{"formula": "Zr6NiBi2", "sg": "P-62m", "case": "(10-10) surface, ending in Zr over Bi", "xc": "DFT (r2SCAN)", "E_surf [J/m^2]": 1.38}
{"formula": "Ra₂TeS", "sg": "No. 166", "xc": "r2SCAN+rVV10", "electron mass m* in the basal (ab) plane [m₀]": 0.43, "electron effective mass along c [m₀]": 0.45}
{"formula": "Dy2Ni2Sn", "sg": "P4/mbm", "xc": "DFT (r2SCAN)", "hyperbolic spectral bandwidth Δ(ħω) [eV]": 0.00, "avg. Im ε_inter for λ from 800 to 2500 nm": 38}
{"formula": "Rb₂KRuOF₅", "sg": "No. 107", "xc": "DFT (r2SCAN)", "number of electrons in occupied 2p states per O atom": 4.8, "normalized first moment of the occupied O 2p projected density of states about the VBM [eV]": -3.32, "number of electrons in occupied 2p states per F atom": 5.7, "normalized first moment of the occupied F 2p projected density of states about the VBM [eV]": -4.83}
{"formula": "AgIn₃", "sg": "No. 221", "case": "neutral In vacancy defect (10-fold site), 24-atom cell", "xc": "DFT (LDA)", "remark": "doubtful", "density of states N(E) averaged over approximately EF ± 0.4 eV [states/eV per atom]": 0.389}
{"formula": "Os₂B₃", "sg": "No. 194", "xc": "DFT (r2SCAN)", "wavelength of the reflectance dip [nm]": 610, "reflectance at the local minimum of the reflection spectrum [%]": 36}
{"formula": "AsOF", "sg": "No. 9", "case": "electrons in the conduction band", "xc": "HSE06 + spin-orbit coupling", "(S²σ/τ)_max at T = 300 K [×10¹⁰ W/(m K² s)]": 22, "(S²σ/τ)_max at T = 600 K [×10¹⁰ W/(m K² s)]": 51, "(S²σ/τ)_max at T = 900 K [×10¹⁰ W/(m K² s)]": 72}
{"formula": "Ba3SrSb2O9", "sg": "P-1", "xc": "DFT (r2SCAN)", "volume [Å3/atom]": 16.4, "experiment": "volume = 16.27 Å³/atom (298 K, diffraction)"}
{"formula": "Y₄BiSeS₂", "sg": "No. 10", "xc": "DFT (r2SCAN)", "4d-projected local density of states at the Fermi level per eV per yttrium atom": 0.56, "6s-projected local density of states at the Fermi level per eV per bismuth atom": 0.004, "6p-projected local density of states at the Fermi level per eV per bismuth atom": 0.15, "4p-projected local density of states at the Fermi level per eV per selenium atom": 0.061, "3p-projected local density of states at the Fermi level per eV per sulfur atom": 0.045}
{"formula": "corundum (Al₂O₃)", "case": "substitutional C on the O site next to substitutional C on the O site", "xc": "hybrid DFT (HSE06)", "remark": "C_O–C_O(+6) may not be converged; a level of C_O–C_O may be missing", "metastable charge-state transition level (+6/+5) referenced to the VBM [eV]": 1.42, "metastable charge-state transition level (+6/+5) under the CBM [eV]": 6.69}
{"formula": "SrMn3(P2O7)2", "sg": "P21/c", "xc": "r2SCAN+U", "B/G": 2.04, "speed of sound (longitudinal) [km/s]": 6.31, "vt [km/s]": 3.43, "average speed of sound [km/s]": 3.83, "Debye temperature θD [K]": 494, "lower limit of lattice thermal conductivity [W m⁻¹ K⁻¹]": 1.4}
{"formula": "Ta₂NbSe₄", "sg": "No. 12", "xc": "DFT (r2SCAN)", "magnitude of ms(Nb) with SOC [Bohr magnetons]": 1.11}